BaAu2Si in Pm by r²SCAN -> energy above hull 73 meV/atom, cohesive energy 3.96 eV/atom, states at Fermi level 0.22 per eV per atom, unenhanced Sommerfeld coefficient 2.08 mJ/(mol K²), density 8.35 g/cm³, formation energy with spin-orbit coupling -0.588 eV/atom
SrPd4SnP2 in P4/mmm, #123 by r²SCAN -> energy above hull 49 meV/atom, cohesive energy 4.25 eV/atom, states at Fermi level 0.39 per eV per atom, unenhanced Sommerfeld coefficient 7.44 mJ/(mol K²), density 7.89 g/cm³, formation energy with spin-orbit coupling -0.720 eV/atom
α-dicobalt silicide (Co2Si) by r²SCAN, quasi-harmonic to first order, at constant pressure, with the electrons' part, if any -> heat capacity at constant pressure at 300 K by r2SCAN 67.8 J/(mol K) [experiment: heat capacity 70.67 J/(mol K) (298.15 K)]
CoSi2 (cobalt disilicide) in I4/mcm, #140, under 6 GPa pressure by PBEsol+DMFT -> electronic heat capacity coefficient γ 2.736 mJ/(mol K²) [experiment: CoSi2 (Fm-3m) at ambient pressure: Sommerfeld coefficient 3.69 mJ/(mol K²) (low-temperature specific heat)]
a-Hf0.53Al0.27Si0.2O1.86 by r²SCAN+rVV10 (remark: a learned potential made the glass) -> vibrational entropy at 300 K 2.08 k_B per atom, zero-point energy 80.7 meV/atom
Cu2Cr3GeS8 in R-3m, #166 by r²SCAN -> energy above hull 0.0 meV/atom, cohesive energy 4.04 eV/atom, states at Fermi level 0.35 per eV per atom, unenhanced Sommerfeld coefficient 11.6 mJ/(mol K²), density 4.21 g/cm³
K2CdUTe4 in P2/m, #10 by r²SCAN+rVV10 -> energy above hull 46 meV/atom, cohesive energy 3.40 eV/atom, states at Fermi level 0.29 per eV per atom, unenhanced Sommerfeld coefficient 5.36 mJ/(mol K²), density 5.59 g/cm³, formation energy with spin-orbit coupling -1.002 eV/atom
Sc2GaN3 in P21/m by PET-OMAD-S (machine-learned potential) -> lowest optical phonon at the zone centre (negative if imaginary) 98.85 cm⁻¹, mean linear thermal expansion coefficient at 300 K 10.72 10⁻⁶/K, mean Grüneisen parameter at 300 K 2.197, heat capacity at constant pressure at 300 K 118.14 J/(mol K), entropy at 298.15 K 106.68 J/(mol K)
Pt3P2 in C2/c, #15 by r²SCAN -> energy above hull 96 meV/atom, cohesive energy 5.22 eV/atom, states at Fermi level 0.25 per eV per atom, unenhanced Sommerfeld coefficient 2.95 mJ/(mol K²), density 13.74 g/cm³, formation energy with spin-orbit coupling -0.423 eV/atom
LaNiRu in Imma by r²SCAN -> energy above hull 0.0 meV/atom, cohesive energy 5.20 eV/atom, states at Fermi level 0.69 per eV per atom, unenhanced Sommerfeld coefficient 4.92 mJ/(mol K²), density 9.42 g/cm³
Sr2Ti2Bi2OF2 in I4/mmm, #139 by PBEsol+DMFT -> electronic heat capacity coefficient γ 14.895 mJ/(mol K²)
Th2S3-type titanium(III) oxide (Ti2O3) by r²SCAN+U -> vibrational entropy (50 K) 1.0 J/(mol K), vibrational entropy (100 K) 9.0 J/(mol K), vibrational entropy (200 K) 40.0 J/(mol K), vibrational entropy (298 K) 72.0 J/(mol K), vibrational entropy (600 K) 145.5 J/(mol K), vibrational entropy (1000 K) 206.0 J/(mol K) [experiment: Ti2O3 (II): standard entropy 18.83 cal/(mol K) (298 K)]
Li2Tl in Cmcm, #63 by r²SCAN, harmonic, at constant volume -> harmonic heat capacity at 298 K by r2SCAN 68.1 J/(mol K)
PuMgSnH in P4/nmm, #129 by r²SCAN -> energy above hull 0.0 meV/atom, cohesive energy 3.15 eV/atom, states at Fermi level 0.53 per eV per atom, unenhanced Sommerfeld coefficient 5.00 mJ/(mol K²), density 8.11 g/cm³, formation energy with spin-orbit coupling -0.495 eV/atom
YMgIr in Pnma, #62 by r²SCAN -> energy above hull 0.0 meV/atom, cohesive energy 5.03 eV/atom, states at Fermi level 0.42 per eV per atom, unenhanced Sommerfeld coefficient 2.94 mJ/(mol K²), density 8.27 g/cm³, formation energy with spin-orbit coupling -0.690 eV/atom
TiPdZn6 in P4/mmm, #123 by r²SCAN -> energy above hull 9 meV/atom, cohesive energy 2.50 eV/atom, states at Fermi level 0.29 per eV per atom, unenhanced Sommerfeld coefficient 5.44 mJ/(mol K²), density 8.00 g/cm³
Pd4Pt2B in Fddd, #70 by r²SCAN -> energy above hull 3 meV/atom, cohesive energy 5.03 eV/atom, states at Fermi level 0.76 per eV per atom, unenhanced Sommerfeld coefficient 12.60 mJ/(mol K²), density 13.88 g/cm³, formation energy with spin-orbit coupling -0.173 eV/atom
AgZn5Al in C2/c, #15 by r²SCAN -> energy above hull 82 meV/atom, cohesive energy 1.92 eV/atom, states at Fermi level 0.21 per eV per atom, unenhanced Sommerfeld coefficient 3.50 mJ/(mol K²), density 6.97 g/cm³
WPd5Pt6 in Immm, #71 by r²SCAN -> energy above hull 0.0 meV/atom, cohesive energy 5.38 eV/atom, states at Fermi level 1.06 per eV per atom, unenhanced Sommerfeld coefficient 29.9 mJ/(mol K²), density 17.33 g/cm³, formation energy with spin-orbit coupling -0.158 eV/atom
Zr2Co2In in P4/mbm, #127 by r²SCAN, harmonic, at constant volume -> harmonic heat capacity at 298 K by r2SCAN 118.5 J/(mol K)
La3Ni2O7 (La327) in I4/mmm, #139 by r²SCAN+U -> energy above hull 14 meV/atom, states at Fermi level 0.11 per eV per atom, unenhanced Sommerfeld coefficient 3.1 mJ/(mol K²), density 7.13 g/cm³
Sr8Ag3Au2 in Cmmm, #65 by r²SCAN -> energy above hull 79 meV/atom, cohesive energy 2.63 eV/atom, states at Fermi level 0.85 per eV per atom, unenhanced Sommerfeld coefficient 26.1 mJ/(mol K²), density 5.13 g/cm³, formation energy with spin-orbit coupling -0.337 eV/atom
La2PtO4 in I4/mmm by r²SCAN -> energy above hull 78 meV/atom, cohesive energy 6.33 eV/atom, states at Fermi level 0.21 per eV per atom, unenhanced Sommerfeld coefficient 3.50 mJ/(mol K²), density 8.50 g/cm³, formation energy with spin-orbit coupling -2.774 eV/atom
HfNb2Se6 in P-31m, #162 by PBEsol+DMFT -> electronic heat capacity coefficient γ 13.617 mJ/(mol K²)
Sr2Fe2CP2 in C2/m, #12 by PBEsol+DMFT -> electronic heat capacity coefficient γ 13.062 mJ/(mol K²)
RhAsTe in Pmn21 by PBEsol -> lowest optical phonon at the zone centre (negative if imaginary) 102.5 cm⁻¹, mean linear thermal expansion coefficient at 300 K 7.466 10⁻⁶/K, mean Grüneisen parameter at 300 K 1.510, heat capacity at constant pressure at 300 K 71.19 J/(mol K), entropy at 298.15 K 94.26 J/(mol K)
TaCoNi2 in Pmmn, #59 by r²SCAN -> energy above hull 4 meV/atom, cohesive energy 5.76 eV/atom, states at Fermi level 0.39 per eV per atom, unenhanced Sommerfeld coefficient 3.72 mJ/(mol K²), density 12.29 g/cm³, formation energy with spin-orbit coupling -0.268 eV/atom
VIr2Zn in P4/mmm by PBEsol+DMFT -> electronic heat capacity coefficient γ 8.936 mJ/(mol K²)
CuBSeS in I2_12_12_1, #24 by r²SCAN -> vibrational entropy (50 K) 7.6 J/(mol K), vibrational entropy (100 K) 27.6 J/(mol K), vibrational entropy (200 K) 65.6 J/(mol K), vibrational entropy (298 K) 95.6 J/(mol K), vibrational entropy (600 K) 158.0 J/(mol K), vibrational entropy (1000 K) 207.2 J/(mol K)
BaHf(BO3)2 in R-3c, #167 by r²SCAN -> volume at 300 K 13.13 Å³/atom, density at 300 K 5.48 g/cm³, static bulk modulus 88 GPa, bulk modulus at 0 K 85 GPa, bulk modulus at 300 K 84 GPa, heat capacity at constant pressure at 300 K 165 J/(mol K) [experiment: BaHf(BO3)2 (R3c): volume 13.00 Å³/atom (295 K, diffraction)]
ScIrO4 in P2_1/c, #14 by r²SCAN -> vibrational entropy (50 K) 4.8 J/(mol K), vibrational entropy (100 K) 21.6 J/(mol K), vibrational entropy (200 K) 64.2 J/(mol K), vibrational entropy (298 K) 103.8 J/(mol K), vibrational entropy (600 K) 192.0 J/(mol K), vibrational entropy (1000 K) 264.6 J/(mol K)
Fe0.7Si0.2P0.05Zr0.05 metallic glass by r²SCAN (remark: a learned potential made the glass) -> vibrational entropy at 300 K 3.32 k_B per atom, zero-point energy 41.4 meV/atom